crystal, symmetry, theory, result, observed
cadmium silicon phosphide, "I4̄2d, tetragonal", BLYP, calculated band gap 1.3 eV, band gap = 2.2 eV
Ga₃InPt₄Y₂, "P4̄m2, tetragonal", r2SCAN, absorption of a small sphere in water (400 to 700 nm) 23 μm²/μm³; absorption of a small sphere in water (700 to 1350 nm) 5.1 μm²/μm³, -